Calculated properties

intermetallic V9Cu (Cmmm) was studied in r2SCAN meta-GGA, where its volume equals 13.1 Å³ per atom. the potassium copper palladium fluoride K3Cu2PdF9 (P4/mmm) was studied in r2SCAN meta-GGA, where its volume equals 13.9 Å³ per atom. InBPAs (Pmm2) was studied in MS-PBEl, where its volume equals 19.2 Å³ per atom. TaMoTe4 (Pmn21) was studied in r2SCAN+rVV10, where its volume equals 26.1 Å³ per atom. Al2SiTe (C2/m) (no spin) was studied in r2SCAN meta-GGA, where its volume equals 26.5 Å³ per atom. Experiment gives Nb3Sn (Pm-3n) a volume of 18.42 Å³/atom (diffraction). A15 Nb3Sn (Pm-3n) was studied in r2SCAN meta-GGA, where its volume equals 18.6 Å³ per atom. the titanium nickel germanide TiNi5Ge (I4/mmm) was studied in r2SCAN meta-GGA, where its volume equals 11.4 Å³ per atom. the copper chromium fluoride Cu2CrF6 (Pnnm) was studied in r2SCAN+U, where its volume equals 12.6 Å³ per atom.